DFT results

K2PdI2Br2 in Pmm2 by r2SCAN+rVV10 -> principal component of the electric field gradient at the iodine site 60.0 ×10²¹ V/m², I quadrupolar asymmetry parameter η_Q 0.04, size of the I NMR quadrupolar coupling C_Q 998 MHz, highest nuclear quadrupole resonance frequency of iodine 299 MHz, principal component of the electric field gradient at the bromine site 30.8 ×10²¹ V/m², Br quadrupolar asymmetry parameter η_Q 0.15
Cu3TaS3Te in R3m by DFT-LDA -> elastic stiffness constant C13 36.82 GPa, elastic stiffness constant C33 87.21 GPa, elastic stiffness constant C44 38.75 GPa, ν_VRH 0.244, isotropic aggregate V_P 3.893 km s⁻¹, isotropic aggregate V_S 2.264 km s⁻¹
PdPtSi in P-62m by r2SCAN meta-GGA -> 11 component of the elastic stiffness tensor in Voigt notation 286 GPa, 12 component of the elastic stiffness tensor in Voigt notation 218 GPa, 13 component of the elastic stiffness tensor in Voigt notation 173 GPa, 33 component of the elastic stiffness tensor in Voigt notation 236 GPa, 44 component of the elastic stiffness tensor in Voigt notation 95.0 GPa
AgScSe2 in P-3m1, Ni substituting for Sc by r2SCAN with HSE06 band edges -> full width at half maximum of the emission band at 300 K for hole capture at charge -3 0.30 eV
alpha-tricadmium diphosphide by HSE06 hybrid DFT -> V/N 24 Å^3/atom [experiment: Cd3P2 (Pn-3m): volume = 22.25 Å³/atom (diffraction)]
NiAuSn in I4/mmm by WC -> mean density of states in a window of roughly ±0.2 eV centred on E_F 0.671 states/eV per atom
CaLaPt4In2 in P-6m2, (11-20) surface, 6.9 Å film by r2SCAN meta-GGA -> surface energy γ 1.1 J/m^2
Fe6AlSi in P4/mmm, neutral Fe-site vacancy, 1b lattice site, (x, y, z) = (0, 0, 0.5), Fe-rich chemical potential limit by r2SCAN meta-GGA -> unrelaxed defect formation energy 1.69 eV, change in total magnetization -2 μ_B
Ti5Ni3 in P4/mmm by r2SCAN+rVV10 -> compression modulus 157 GPa
Sr2CoNbO6 in Fm-3m by r2SCAN+U -> mean phonon frequency ⟨ω⟩ for Sr atoms 132 cm⁻¹, mean phonon frequency ⟨ω⟩ for Co atoms 337 cm⁻¹, mean phonon frequency ⟨ω⟩ for Nb atoms 271 cm⁻¹, mean phonon frequency ⟨ω⟩ for O atoms 433 cm⁻¹
Na2MgIrO4 in P2/m by r2SCAN meta-GGA -> average net Bader charge per Na atom 0.87 e, average net Bader charge per Mg atom 1.75 e, average net Bader charge per Ir atom 1.63 e, average net Bader charge per O atom -1.28 e
Zr5Al3N in P63/mcm, (21-30) surface by DFT (PBEsol) -> E_vac − E_F 4.4 eV
MgNiO2 in P4/mmm, temperature: 300 by Boltzmann equation in PET-OMat, on a structure that the potential relaxed and DFT didn't (remark: without scattering by spins) -> phononic thermal conductivity κ_ph parallel to the crystallographic b axis at 300 K from the BTE with a machine learning potential (MLP) 33.91 W m⁻¹ K⁻¹, lattice contribution to the c-axis thermal conductivity at 300 K from Boltzmann transport theory with a machine learning potential (MLP) 30.75 W m⁻¹ K⁻¹
CaAgP in P63/mmc, (0001) slab by r2SCAN meta-GGA (remark: may be polar) -> surface energy γ 1.4 J/m^2
Ce2H2ICl3 in P3m1 by r2SCAN+rVV10 -> energy offset ΔE to the next same-spin valence band 0.00 eV, E_VBM − E_VBM(opposite spin) 1.72 eV
Eu2(CN2)Cl2 in C2/m, temperature: 600 K by r2SCAN meta-GGA -> lattice contribution to the thermal conductivity along a within one grain of size 100 nm 1.7 W m⁻¹ K⁻¹, intragrain lattice thermal conductivity along b for a grain size of 100 nm 1.4 W m⁻¹ K⁻¹, c-axis lattice thermal conductivity of a single 100 nm grain 1.1 W m⁻¹ K⁻¹
CoBe8Ga in R-3m by linear response in r2SCAN -> λ_ep (r2SCAN) 0.44
Ti2Ni2AlBi in I-42d, Al-site vacancy by r2SCAN with HSE06 band edges -> triple donor level (+2/+3) above E_v 0.22 eV, triple donor level (+2/+3) below E_c 0.44 eV, double donor level (+1/+2) above E_v 0.30 eV, double donor level (+1/+2) below E_c 0.36 eV, donor level (0/+1) above E_v 0.40 eV, donor level (0/+1) below E_c 0.26 eV
LiNbO3-type zinc metagermanate, Si substituting for Zn, on 1 of 8 sublattice sites by r2SCAN meta-GGA -> substitutional energy -0.1 eV
ordered In1.5Ga0.5NAs in Amm2 by DFT (PBEsol) -> mean density of states in a window of roughly ±0.2 eV centred on E_F 0.192 states/eV per atom, isotropic shear modulus μ (Hill approximation) 30.63 GPa, VRH Young's modulus 82.18 GPa, ν_VRH 0.341, H_V (empirical estimate) 4.626 GPa, isotropic aggregate V_P 4.535 km s⁻¹
carborundum in Pbca, (001) slab by r2SCAN meta-GGA -> surface energy γ 2.9 J/m^2 [experiment: SiC (hexagonal, P63mc): mean surface energy = 3 J/m²]
Rb2FeSnCl6 in Immm by r2SCAN+U+rVV10 -> ΔE_f -1.6 eV/atom
ordered W0.75Mo0.25Se1.5Te0.5 in Pmm2 by optB88-vdW (remark: doubtful) -> conduction-band effective mass 0.62 mₑ
Cs2MgMnBr6 in R-3m by HSE06 hybrid DFT -> calculated energy band gap 4.2 eV